Simulation summary

r2SCAN meta-GGA gives TaCoRu2 (P4/mmm) a shear modulus G of 102 GPa and an elastic modulus of 269 GPa.
r2SCAN meta-GGA predicts that CaTi2Ir2 (I4/mmm) has a density ρ of 8.92 g/cm³, an energy above the lowest-energy combination of other phases of -27 meV per atom, an atomisation energy per atom of 5.93 eV atom⁻¹ and an electronic DOS g(E_F) of 0.80 per eV per atom.
r2SCAN meta-GGA gives VW2Ru9 (P4/mmm) a Ru–Ru nearest-neighbor distance of 2.67 Å, a nearest-neighbour V–Ru distance of 2.67 Å and a nearest-neighbour W–Ru distance of 2.70 Å.
r2SCAN+D3(BJ) gives a two-dimensional structure of Ti2SiAsTe2 (P-4m2) (3-layer) (remark: doubtful) an energy of cleavage of 0.48 J m⁻².
r2SCAN+rVV10 with HSE06 band edges gives La on Hg's site in HgCdTe2 (P3m1) (in the growth that favours it most) an energy of formation for net charge +1 with the electron chemical potential at the VBM of 0.89 eV and an energy of formation for net charge 0 with the electron chemical potential at the VBM of 1.50 eV.
r2SCAN meta-GGA predicts that a Hf substitutional on Zr in ZrPdNiSn (F-43m) (1-in-8 replacement) has a lattice parameter a of 6.442 Å, an average distance from the dopant site to its 8 nearest neighbors of 2.745 Å and a relative change in mean atomic volume of -0.170 %.
r2SCAN+rVV10 predicts that a-SiCNH (atomic ratio Si:C:N:H = 64:10:18:8, density 2.535 g/cm³) (remark: a learned potential made the glass) has a high-frequency dielectric constant of 11.7 and a static dielectric constant κ of 14.8.
As measured, Si (Fd-3m) has a volume of 20.02 Å³/atom (diffraction). r2SCAN+rVV10 gives Si (C2/m) a cell volume per atom of 21.4 Å³/atom.
r2SCAN+rVV10 shifted to the HSE06 gap gives Cs3Dy3ZrS8 (R-3m) (remark: 4f levels left out) a theoretical E_onset − E_g of 0.38 eV, an energy at which direct absorption first reaches 10 per micrometre of 3.47 eV, an absorption coefficient at 589 nm from direct transitions of 0.00 per μm and an ideal solar cell efficiency η (thickness L = 0.5 μm, direct absorption) of 4.1 %.
r2SCAN meta-GGA gives Al7NAs6 (R3m) a formation energy from the elements of -0.56 eV atom⁻¹.
r2SCAN meta-GGA predicts that Zr4CuInC2 (P-6m2) has a bare intraband plasma frequency ħω_p of 3.00 eV, a lowest of the three principal unscreened plasma energies of 1.50 eV, a lowest volume plasmon energy E_p of 15.34 eV, a solar absorptance of an opaque sample of 48 %, a visible light transmission (VLT) through a 10 nm film of 35 % and a bandwidth of hyperbolic dispersion of 0.00 eV.
r2SCAN meta-GGA predicts that Eu2H3Cl (P-3m1) (temperature: 300 K) has a frequency at 50% cumulative lattice thermal conductivity for 100 nm grains of 67 cm-1 and a frequency at 90% cumulative lattice thermal conductivity for 100 nm grains of 116 cm-1.
r2SCAN meta-GGA predicts that FeRh2Pt8 (C2/m) has a site-projected magnetic moment of Fe of 3.54 μ_B and a site-projected magnetic moment of Rh of 0.76 μ_B.
r2SCAN meta-GGA gives Ti5In2Si2 (Cmce) a ρλ along the worst axis of 41.9 ×10⁻¹⁶ Ω m².
When PbCO3 (Pnma) is measured, the cohesive energy is 2358.3 kJ/mol, or 4.8884 eV per atom (298.15 K, atomisation enthalpy at 298 K). r2SCAN meta-GGA predicts that cerussite (PbCO3) (Pnma) has a crystal cohesive energy of 5.28 eV atom⁻¹.
TM gives Ca4RuO6 (R-3c) a theoretical bandgap of 0.00 eV.